WCo2Zn (P4/mmm), -2.4% biaxial strain in the (001) plane
functional: PBEsol
calculated E_gap: 0.00 eV

CsIn3 (I-4m2)
functional: HSE06
calculated E_gap: 0.24 eV

MoCoPt2 intermetallic (Pmm2, no. 25), ↑↓↑↓ spin order
functional: HISS
calculated E_gap: 0.00 eV

Na2Mn(SO4)2·4H2O (P21/c, no. 14)
functional: HSE06
calculated E_gap: 5.61 eV

SiGe7 (P-4m2, no. 115), -3% [110] uniaxial strain, lateral dimensions fixed
functional: GFN1-xTB (tight binding)
calculated E_gap: 0.00 eV

Ba7Sc6Al2O19 (P63/mmc)
functional: HSE06
calculated E_gap: 3.82 eV

SrLaGaO4 (Cmcm)
functional: HSEsol
calculated E_gap: 4.75 eV

potassium aluminate (I-42d, no. 122)
functional: HSE06
calculated E_gap: 5.83 eV

GaAl2N3 (gallium aluminum nitride) (P3m1, no. 156)
functional: r2SCAN0
calculated E_gap: 5.37 eV
experiment: GaAl2N3 (alloy, P63mc): band gap 4.87 eV (film, optical transmittance and reflectance)

CuGaTi2O6 (R3), -3.6% biaxial strain in the (10-10) plane, other dimensions held
functional: HSE06
calculated E_gap: 2.03 eV

Cs3RbPb5Po(CO3)4F4 (R3m, no. 160)
functional: PBE0
calculated E_gap: 3.04 eV

MgHgSeTe (Pmm2), on the lattice of CdHgSeTe
functional: r2SCAN
calculated E_gap: 0.72 eV

Al4Se4TeS (Pmm2, no. 25), +3% biaxial (100) strain at constant perpendicular cell length
functional: M05-2X
calculated E_gap: 5.40 eV

Cs10Si4Te3 (P-42m)
functional: G0W0 with spin-orbit coupling
calculated E_gap: 2.33 eV

In4SnO8 (indium tin oxide) (C2/m, no. 12), uniaxial strain ∥ [001]: -2.4%
functional: r2SCAN+rVV10
calculated E_gap: 1.89 eV

La2AuGe (Fm-3m), (110) surface, 5.3 Å film
functional: HISS+SOC
calculated E_gap: 0.00 eV

Mn4AlC2As (P-6m2, no. 187), (11-20) face, slab thickness = 7.3 Å
functional: LDA
calculated E_gap: 0.00 eV

CmPoBr (P4/nmm, no. 129)
functional: HSE06
calculated E_gap: 0.66 eV

Y3In3TiTe8 (yttrium indium titanium telluride) (R-3m, no. 166)
functional: r2SCAN+rVV10
calculated E_gap: 0.00 eV

RaAuSeF (P4/nmm, no. 129)
functional: WC
remark: doubtful: the gap is so narrow that the bands may be crossed or inverted
calculated E_gap: 0.14 eV

Rb2IBrF2 (Cmcm)
functional: r2SCAN
calculated E_gap: 2.19 eV

CuZnGaSe3 (Cm)
functional: r2SCANh
calculated E_gap: 0.32 eV

Na2Cu2ZrS4 (sodium copper zirconium sulfide) (C2/m, no. 12)
functional: HSE06
calculated E_gap: 0.84 eV

YScInN3 (yttrium scandium indium nitride) (P4/nmm, no. 129)
functional: HSE06
calculated E_gap: 1.65 eV

In2Ga3Sb5 (indium gallium antimonide) (R3m, no. 160)
functional: HSE06
remark: doubtful
calculated E_gap: 0.20 eV
experiment: Ga0.6In0.4Sb (alloy, F-43m): band gap 0.4 eV (polycrystal, 300 K, electrical and optical)

Rb2SF4Cl2 (I4/mmm), on the lattice of Cs2SF4Cl2
functional: HSE06
calculated E_gap: 3.20 eV

Ra2Cu2O3 (radium copper oxide) (C2/m, no. 12)
functional: HSE06
calculated E_gap: 3.09 eV

LaIrGe (P4/nmm)
functional: HSE06
remark: doubtful
calculated E_gap: 0.22 eV
experiment: LaIrGe (tI12 (LaPtSi), I41md): band gap 0 eV (a metal, no gap)

zinc(II) oxide (Pnma, no. 62)
functional: r2SCAN
calculated E_gap: 1.28 eV
experiment: ZnO (phase not stated): band gap 3.25 eV (host of activated phosphor)

InSeS (P21/c, no. 14)
functional: evGW0
calculated E_gap: 2.36 eV

IrSbTe (Pmn21, no. 31)
functional: PBEsol
calculated E_gap: 0.00 eV

NiTiAsO6 (P-31c)
functional: HSE06
calculated E_gap: 0.75 eV